In experiments on Ga2SeTe2 (defect zincblende with ordered vacancy planes, F-43m) at ambient pressure, the band gap is 1.22 eV (optical transmission and reflectance).
Q: What does hybrid DFT (HSE06) give for Ga2SeTe2 in Imm2 (pressurized to 8 GPa)?
A: The computed minimum direct energy gap is 1.484 eV.

Q: What does hybrid DFT (HSE06) give for a substitutionally disordered alloy of ScAlN (Sc fraction 0.969) in Fm-3m?
A: The computed band gap in the presence of spin-orbit coupling is 0.96 eV, the lowest direct bandgap E_g^dir at the computed k-points is 2.09 eV and the computed bowing constant of the band gap is 3.45 eV.

Task: estimate the HSEsol result for Ge2Sb2Se5 in Cm.
Answer: computed band gap E_g 0.18 eV

Task: estimate the DFT (r2SCAN) result for Cu2FeGeS4 in I-4.
Answer: main component V_zz of the EFG tensor at Fe 12.5 ×10²¹ V/m², η_Q(Fe) 0.01, main component V_zz of the EFG tensor at Ge -0.25 ×10²¹ V/m², η_Q(Ge) 0.16, Ge quadrupolar coupling constant C_Q (absolute value) 1.21 MHz and highest ν_NQR(Ge) 0.201 MHz

Q: What does PET-OMat-S (machine-learned potential) give for ordered W0.5Mo2.5Al in P-4m2?
A: The mean atomic volume is 15.3 A^3/atom.

Q: What does r2SCAN+U give for Be4NiO5 (beryllium nickel oxide) in Pca21?
A: The density is 3.89 g/cm3 and the decomposition energy (negative if stable) is 37 meV atom⁻¹.

Task: estimate the DFT (r2SCAN) result for Gd2O2Se in P-3m1.
Answer: number of 5d electrons per gadolinium atom in filled states 1.4, band center ε_5d − E_VBM of occupied Gd states -3.29 eV, number of 4f electrons per gadolinium atom in filled states 7.1, band center ε_4f − E_VBM of occupied Gd states -3.78 eV, number of 2p electrons per oxygen atom in filled states 4.9 and band center ε_2p − E_VBM of occupied O states -3.21 eV

Task: estimate the DFT (r2SCAN) result for CuKNaO10Si4 in P-1.
Answer: magnetic moment on the copper atom 0.72 μ_B

Measurements on unstrained GeMgO3 (R-3) find a volume of 9.67 Å³/atom (diffraction).
Task: estimate the DFT (r2SCAN) result for ilmenite-type GeMgO3 (+1% strain applied along the [0001] axis).
Answer: mean atomic volume 9.8 A^3/atom

Q: What does DFT (r2SCAN) give for Hf5Ti intermetallic in P-62m?
A: The B_0 is 110 GPa.

Task: estimate the DFT (r2SCAN) result for Ba6SrCa5 intermetallic in C2/m.
Answer: magnetization M 0.00 μB per atom

Task: estimate the r2SCAN+U result for CuCrIrO6 (copper chromium iridium oxide) in Cc.
Answer: Cr–O nearest-neighbor distance 1.82 angstrom, Ir–O nearest-neighbor distance 1.89 angstrom and Cu–O nearest-neighbor distance 1.96 angstrom